* AgCd (Pm-3m), at 1.5 GPa: DFT-PBE volume 19 Å³ per atom [lab value: AgCd (Pm-3m) at ambient pressure: volume = 18.46 Å³/atom (diffraction)]
* GdCl3 (gadolinium trichloride) (P63/m, #176): r2SCAN+rVV10 (remark: the magnetic order is undecided) magnetic moment per atom 1.8 μB/atom [lab value: saturation moment per atom = 1.75 μB]
* CoAsO4 (P3121, #152): r2SCAN+U density ρ 3.81 g cm⁻³, energy relative to competing phases 102 meV per atom
* In2GaP3 (I-4m2, #119): PET-OMAD-S (machine-learned potential) (remark: without LO-TO splitting) maximum zone-center phonon frequency (no LO-TO splitting) 336 1/cm
* LaSc2LuO6 (R3, #146), with the lattice vectors of LaSc2BiO6: DFT-PBE calculated band gap Eg 4.1 eV
* ZrCo2Be (R-3m), no spin: DFT-PBE density ρ 6.83 g cm⁻³, E_coh per atom 5.16 eV per atom, density of states at the Fermi level 1.37 per eV per atom
* Sr2CoO3 (C2/m): DFT-r2SCAN formation enthalpy -2.4 eV per atom
* NbOBr2 (niobium oxydibromide) (C2, #5): r2SCAN+rVV10 layer exfoliation energy 14.7 meV/Å²
* CsRb2YF6 (P-31c, #163): DFT-r2SCAN magnetic moment per atom 0.0 μB/atom
* Cs2GeP2O7 (Pba2, #32): DFT-r2SCAN density ρ 3.96 g cm⁻³, energy relative to competing phases 50 meV per atom, E_coh per atom 4.88 eV per atom
* Pt3BrCl5 (P21, #4): r2SCAN+rVV10 formation enthalpy -0.5 eV per atom
* Hg3Cl2 (I4/mmm): r2SCAN+rVV10 formation enthalpy -0.5 eV per atom
* Li2Pt4ZnAl (P4/mmm): DFT-r2SCAN density ρ 13.85 g cm⁻³, E_coh per atom 4.65 eV per atom, density of states at the Fermi level 0.19 per eV per atom
* NaCd4Sb3 (R-3m, #166): DFT-r2SCAN volume 29 Å³ per atom
* FeNiO2 (C2/m, #12), -1% [010] uniaxial strain: DFT-PBEsol volume 9 Å³ per atom
* clausthalite (lead monoselenide): DFT-PBE volume 30 Å³ per atom [lab value: volume = 28.67 Å³/atom (298 K, diffraction)]